Calculated properties

r2SCAN+rVV10 run on triclinic RbPa2Br8 (No. 2) finished: volume = 35 Å³ per atom
DFT-r2SCAN run on tetragonal Sr2ZnMoO6 finished: volume = 12 Å³ per atom; vs measured: volume 12.46 Å³/atom (diffraction)
DFT-PBEsol run on orthorhombic NbSn2 (No. 70), +0.8% (001) biaxial strain finished: volume = 22 Å³ per atom; vs measured: unstrained NbSn2 (Fddd): volume 22.19 Å³/atom (diffraction)
r2SCAN+U run on monoclinic BiVSbO6 (No. 15) finished: volume = 13 Å³ per atom